Calculated properties

1. Rb<sub>4</sub>Np<sub>3</sub>PuSe<sub>8</sub> in R-3m: r2SCAN+rVV10 300 K effective density of valence-band states N<sub>V</sub> 3.3e+19 cm⁻³, E(VB) − E(VB−1) in the spin channel of the valence-band maximum 0.12 eV, energy offset to the valence-band maximum of the other spin channel 1.78 eV
2. InGeS<sub>3</sub> in P-31m: r2SCAN+D3(BJ) average volume per atom 22.4 Å3/atom
3. Sr<sub>2</sub>SnS<sub>3</sub>F<sub>2</sub> in Pnma: DFT (PBE) average volume per atom 21.6 Å3/atom [expt.: volume 20.79 Å³/atom (diffraction)]
4. Hf<sub>4</sub>Ni<sub>3</sub>P<sub>8</sub> in P-4m2: DFT (r2SCAN) σ<sub>abs</sub>/V for a small spherical nanoparticle in water at λ = 400–700 nm 14 μm²/μm³, σ<sub>abs</sub>/V for a small spherical nanoparticle in water at λ = 700–1350 nm 4.4 μm²/μm³
5. Ni<sub>6</sub>Zn<sub>2</sub>Ge in P-62m: DFT (r2SCAN) interband part of Im ε(ω) at a photon energy of 3 eV 8.6, interband part of Im ε(ω) at a photon energy of 5 eV 8.5
6. sulphotsumoite (Bi<sub>3</sub>Te<sub>2</sub>S), mobile holes (h⁺): r2SCAN + spin-orbit coupling (remark: The undoped crystal's own electrons and holes change the coefficient by 10 μV/K or more up to 10¹⁹ per cm³ at 300 K, up to 10²⁰ at 600 K and up to 10²⁰ at 900 K, and the second set's often at heavier doping and lower temperature too. Those values hang on the gap, and on giving electrons and holes the same relaxation time. r2SCAN usually makes a gap too narrow. HSE06 gives these bands a gap of 0.04 eV) S (300 K, doping 1e+18 cm⁻³) 87 uV/K, S (300 K, doping 1e+19 cm⁻³) 110 uV/K, S (300 K, doping 1e+20 cm⁻³) 114 uV/K, S (300 K, doping 1e+21 cm⁻³) 11 uV/K
7. Y<sub>2</sub>Pd<sub>2</sub>Cu<sub>15</sub> in R-3m: DFT (r2SCAN) Pd-site V<sub>zz</sub> 6.35 ×10²¹ V/m², EFG asymmetry parameter η at the Pd site 0.00, Pd quadrupolar coupling magnitude 101 MHz, maximum palladium nuclear quadrupole resonance (NQR) frequency 30.4 MHz
8. SrNi<sub>4</sub>Si<sub>6</sub> in I-42m: DFT (r2SCAN) unscreened Drude plasma energy 3.99 eV, lowest principal unscreened plasma frequency 3.00 eV, lowest volume plasmon energy E<sub>p</sub> 17.19 eV, solar absorptance at zero transmittance 44 %, daylight transmittance of a 10 nm film 18 %, width of the hyperbolic region 0.00 eV
9. ordered W<sub>0.5</sub>Mo<sub>0.5</sub>STe in Pm, ultrathin sheet, 2 monolayers: hybrid DFT (HSE06) (remark: doubtful) conduction band minimum below the vacuum level 5.04 eV
10. SrSn<sub>4</sub>Se<sub>5</sub> in Immm: optB88-vdW calculated smallest direct gap 0.396 eV
11. Hf4TiSe5Te5 in P3m1: r2SCAN+rVV10 average volume per atom 27.4 Å3/atom
12. TiSnSi in Pm: DFT (r2SCAN) calculated band gap 0.00 eV